Simulation summary

Formula & Space group & Case & Method & Average volume per atom [Å³/atom] & observed \\
\hline
AgGaCl$_{5}$ & P$\bar{1}$ & - & r²SCAN+rVV10 & 28.4 & - \\
cubic sodium tetraselenoantimonate & - & (001)-plane biaxial strain: +0.5% & PBEsol & 25.5 & unstrained Na3SbSe4 (I-43m): volume = 26.38 Å³/atom (diffraction) \\
Zr2CoAg2 & I4/mmm & - & LDA & 16.7 & - \\
B4P3N & Cm & - & PBEsol & 10.1 & - \\